Calculated properties

rhombohedral Mo$_{2}$Ti$_{3}$C$_{3}$N$_{2}$ (R$\bar{3}$m) by r2SCAN => K$_{0}$ 305 GPa
trigonal Tl$_{2}$S (P$\bar{3}$m1) by LDA (remark: doubtful: it relaxed to a cell whose proportions differ from the given one's by over 8%) => V/N 27.6 A^3/atom [experiment: volume = 28.71 Å³/atom (diffraction)]